Computed values

r2SCAN predicts that V2GeSn (space group Pmm2) has a lowest optical-branch frequency at the BZ center (negative for an imaginary mode) of -139.8 cm⁻¹.
G0W0@r2SCAN, plus r2SCAN's shift by spin-orbit coupling predicts that hexagonal YAlO₃ (r²SCAN-relaxed geometry) has a calculated band-gap energy of 6.19 eV.
r2SCAN+rVV10 gives Cu2MoSe4 (space group P-42m) (at 600 K) a κ_L ∥ a (within one 100 nm grain) of 2.4 W/(m K), a b-axis lattice thermal conductivity of a single 100 nm grain of 2.4 W/(m K) and a lattice thermal conductivity κ_L of an individual 100 nm crystallite along the c axis of 0.42 W/(m K).
r2SCAN predicts that Na₂WTe₄O₁₂ (space group C2/c, no. 15) has a 1D u_rms(Na) at 0 K of 0.070 Å, a 1D u_rms(W) at 0 K of 0.031 Å, a 1D u_rms(Te) at 0 K of 0.036 Å and a 1D u_rms(O) at 0 K of 0.062 Å.
PBEsol gives MgCdHf₂O₆ (space group Amm2, no. 38) a formation energy of -2.74 eV per atom.
r2SCAN+U predicts that Mg₂FeO₂(BO₃) (space group Pbam, no. 55) has an electron band mass of 2.60 mₑ.
r2SCAN predicts that chalcopyrite BeSiAs₂ has an energy above the convex hull of 0.0 meV per atom, an energy of cohesion of 3.85 eV per atom and a density of 4.10 g/cm³.
Experiment gives unstrained PbO (phase not stated) a thermal conductivity of 2.8 W/(m K) (298 K) and a thermal conductivity of 2.77 W/(m K) (ceramic, 310.9 K, bulk density 7.98 g/cm3). r2SCAN+rVV10 gives tetragonal PbO ([001] axis strained uniaxially by -3%) a lowest optical-branch frequency at the BZ center (negative for an imaginary mode) of 87.52 cm⁻¹, a κ_l,avg (300 K) of 7.929 W/(m K), an in-plane (⊥ c) lattice thermal conductivity at 300 K of 10.73 W/(m K), a κ_L,c(300 K) of 2.335 W/(m K) and an isotopically pure lattice thermal conductivity κ_pure at 300 K, averaged over x, y and z of 7.939 W/(m K).
Experimentally, Mn3GeC (I4/mcm) has a volume of 11.68 Å³/atom (diffraction). revTPSS predicts that Mn3GeC (space group R-3m) has a cell volume per atom of 10.9 A^3/atom.
r2SCAN+rVV10 predicts that Cd₁₁Zn₄NbTe₁₆ (space group Fmm2, no. 42) (remark: the magnetic order is undecided) has a net magnetic moment μ of 0.09 μB/atom.
r2SCAN predicts that WCr₂Al (space group Imm2, no. 44) has a W 5d PDOS at E_F (states/eV/W atom) of 0.024, a Cr 3d PDOS at E_F (states/eV/Cr atom) of 0.028 and an Al 3p PDOS at E_F (states/eV/Al atom) of 0.017.
r2SCAN gives La3CoGa3Ge2 (space group P-62m) a n(Ge 4p) per atom summed over filled states of 2.8 and an E_F-referenced center of mass of the occupied Ge 4p partial DOS of -2.05 eV.
r2SCAN gives Sc₆AlTe₂ (space group P-62m, no. 189) a net μ_spin (SOC) of 1.38 μB per formula unit.
r2SCAN+rVV10 gives C₁₈H₁₄I₂N₂O₂ (space group P-1, no. 2) a n(C 2p) per atom summed over filled states of 2.7, an occupied C 2p band center relative to the valence band maximum of -5.44 eV, a n(H 1s) per atom summed over filled states of 0.7, an occupied H 1s band center relative to the valence band maximum of -6.65 eV, a n(O 2p) per atom summed over filled states of 4.6 and an occupied O 2p band center relative to the valence band maximum of -4.93 eV.
r2SCAN shifted to the HSE06 gap gives Cs₂CeCd₃F₁₂ (space group R-3m, no. 166) a refractive index extrapolated to infinite wavelength of 1.47, an electronic contribution to the dielectric constant of 2.15, an index of refraction at 589 nm of 1.48, an optical birefringence (λ → ∞) of 0.002, a birefringence at 589 nm of 0.001 and a reciprocal dispersive power of 46.
r2SCAN predicts that Na₂TbMoO₄(PO₄) (space group Ibca, no. 73) has a n(O 2p) per atom summed over filled states of 4.9 and an occupied O 2p band center relative to the valence band maximum of -1.84 eV.
r2SCAN predicts that SrPdIO6 (space group C2) has an I quadrupolar coupling constant C_Q (absolute value) of 60.9 MHz and a highest nuclear quadrupole resonance frequency of iodine of 17.7 MHz.
r2SCAN predicts that BaSb₂B₂O₇ (space group R32, no. 155) has a largest squared electromechanical coupling factor for thickness-shear vibration of 0.7 %, a maximum e_31,f of a clamped film of 0.31 C/m2 and a max. energy harvesting FoM of 0.78 GPa.
OFR2 predicts that Ga substituting for Zn (next to 10 Zn) in MgHfZn11 (space group P-1) (1 in 22) has a density of states within about 0.4 eV of the Fermi energy of 0.236 states/eV per atom.
r2SCAN predicts that a (10-12) slab of MnCo₅Ge₃ (space group P6₃/mcm, no. 193) has a surface formation energy of 1.44 J/m2.
r2SCAN gives Sc2(SeO3)(SeO4)(TeO3) (space group P21/c) a maximum phonon frequency of 938 cm⁻¹, a frequency of the highest longitudinal optical (LO) mode at the Γ point of 938 cm⁻¹, an average phonon frequency of 379 cm⁻¹, a T_D derived from the average phonon frequency of 727 K, a largest phonon DOS gap of 105 cm⁻¹ and a phonon zero-point energy E_ZP of 70.5 meV per atom.
GW (G0W0@r2SCAN) gives Ga₁₅TiSn₇IrO₄₀ (space group P1, no. 1) (start: r²SCAN) a calculated band-gap energy of 2.49 eV.
r2SCAN+SOC predicts that KReO₂F₄ (space group P-42₁m, no. 113) has an energy separation of the spin-split valence bands of 0.00 meV and a SOC-induced conduction-band spin splitting of 71 meV.
r2SCAN gives MoFe₂B₄ (space group Immm, no. 71) a formation energy of -0.32 eV per atom.
r2SCAN with HSE06 band edges predicts that Oᵢ in tetragonal perovskite SrSnO₃ (growth conditions giving the lowest defect formation energy) (remark: further charges may be stable) has a defect formation energy ΔH_D,q (q = +1, E_F = E_V) of 1.89 eV, a defect formation energy ΔH_D,q (q = 0, E_F = E_V) of 2.62 eV, a defect formation energy ΔH_D,q (q = -1, E_F = E_V) of 5.85 eV and a defect formation energy ΔH_D,q (q = -2, E_F = E_V) of 8.57 eV.
r2SCAN+rVV10 predicts that CuSbSe2 (space group R3m) has a DOS at E_F with SOC of 0.26 per eV per atom.
r2SCAN+U shifted to the HSE06 gap predicts that FeIn₂PuO₈ (space group Cmmm, no. 65) has a refractive index n along [100] at λ = 589 nm of 2.79, a b-axis refractive index at 589 nm of 2.45 and an index of refraction along c at a wavelength of 589 nm of 3.64.
r2SCAN gives Zn13In (space group Fm-3c) a plasma frequency of 3.92 eV, a Fermi velocity v_F (rms) of 6.94 ×10⁵ m/s and an electrical resistivity times electron MFP of 24.6 ×10⁻¹⁶ Ω m².
r2SCAN with HSE06 band edges gives Mg(Sc) in YSc₅N₆ (space group C2/m, no. 12) (4g position, fractional coordinates 0, 0.33, 0, growth environment where the defect forms most readily) a formation energy ΔE_f with the Fermi level at the center of the bandgap of 0.75 eV.
r2SCAN+rVV10 predicts that Zr₃BiTe (space group P2₁/m, no. 11) has a formation energy of -0.68 eV per atom.
r2SCAN predicts that TbDySi₂O₇ (space group C2, no. 5) has a NN Si–O separation of 1.62 Å, a NN Dy–O separation of 2.25 Å and a NN Tb–O separation of 2.26 Å.
r2SCAN+rVV10 predicts that ordered Ba₀.₅Ca₀.₅Te (space group C2/m, no. 12) has an energy above the convex hull of 45 meV per atom, an energy of cohesion of 4.34 eV per atom, a density of 4.79 g/cm³ and a ΔH_f (incl. SOC) of -1.967 eV per atom.